Calculated properties

| compound | space group | case | theory | remark | calculated band gap [eV] | observed |
|---|---|---|---|---|---|---|
| AgAlP2Se6 | P-31c | start: r²SCAN | GW (G0W0@r2SCAN) | - | 2.25 | AgAlP2Se6 (monoclinic): band gap = 2.42 eV |
| zinc-blende ZnTe | - | +3% uniaxial strain along [111] | GW (G0W0@PBE) | - | 2.06 | unstrained ZnTe (F-43m): band gap = 2.26 eV (298 K) |
| trigonal TlScCr2O8 | No. 164 | - | HSE06 | - | 3.70 | - |
| rhombohedral NaZn2(BO3)Cl2 | No. 155 | - | HSE06 | - | 5.31 | - |
| hexagonal Zr2W3C5 | No. 194 | - | r2SCAN | - | 0.00 | - |
| orthorhombic Zn2PoO3Cl2 | No. 62 | - | HSE06 | - | 4.31 | - |
| galena (PbS) | Fm-3m | +2.4% biaxial strain in the (001) plane | LDA | doubtful: the gap is so narrow that the bands may be crossed or inverted | 0.12 | unstrained PbS (Fm-3m): band gap = 0.41 eV (bulk) |
| RbBiS2 | R-3m | - | HSE06@PBE | - | 2.04 | band gap = 1.36 eV (300 K, thermal gap) |
| trigonal Na3NiO3 | No. 164 | - | r2SCAN | - | 1.04 | - |
| rhombohedral AgFeCl3 | No. 161 | - | HSE06 | - | 3.58 | - |
| antifluorite lithium selenide | - | -0.8% uniaxial strain along [001] | GW (G0W0@PBE) | - | 4.35 | - |
| rutile zinc fluoride | - | - | HSE06@PBE | - | 6.06 | band gap = 7.0 eV |
| tetragonal PbLa2Se4 | No. 122 | - | HSE06 | - | 2.40 | PbLa2Se4 (I-43d): band gap = 1.26 eV (p-type) |
| La2Rh7Ge3 | P-6m2 | - | r2SCAN | - | 0.00 | - |
| trigonal dichromium nitride (Cr2N) | No. 162 | - | r2SCAN | - | 0.00 | band gap = 0 eV (metallic, no gap) |
| tetragonal TlAuSe | No. 129 | - | HSE06 | - | 0.12 | - |